Calculated properties

Q: What does r²SCAN give for TiB (Pnma)?
A: The zero-point volume expansion is 0.74 % of volume, the V(300 K) is 10.70 Å^3/atom, the density at 300 K is 4.55 g/cc, the static bulk modulus B_0 is 214 GPa, the incompressibility at 0 K is 209 GPa and the incompressibility at 300 K is 207 GPa.
In the lab, TiB (Pnma) shows a volume of 10.67 Å³/atom (diffraction) and a density of 4.5 g/cm³.

Task: estimate the r²SCAN result for stannite Cu2HgSnSe4 (I-42m).
Answer: zero-point volume expansion 0.42 % of volume, V(300 K) 24.92 Å^3/atom, density at 300 K 6.35 g/cc, static bulk modulus B_0 60 GPa, incompressibility at 0 K 59 GPa and incompressibility at 300 K 58 GPa
Experiment gives it a volume of 24.25 Å³/atom (diffraction) and a density of 6.514 g/cm³ (tetragonal, calculated from lattice parameters, X-ray).